Within r2SCAN+rVV10, from the Fermi surface, Cs4Pd (space group Im-3m) is found to have a direction-averaged plasma frequency of 1.17 eV.

When O4RuSr2 (I4/mmm) is measured, the plasma energy is 3.4 eV (in the basal plane, 290 K, reflectivity and ellipsometry). Within r2SCAN, from the Fermi surface, layered perovskite O4RuSr2 (space group I4/mmm, tetragonal) is found to have a direction-averaged plasma frequency of 2.50 eV.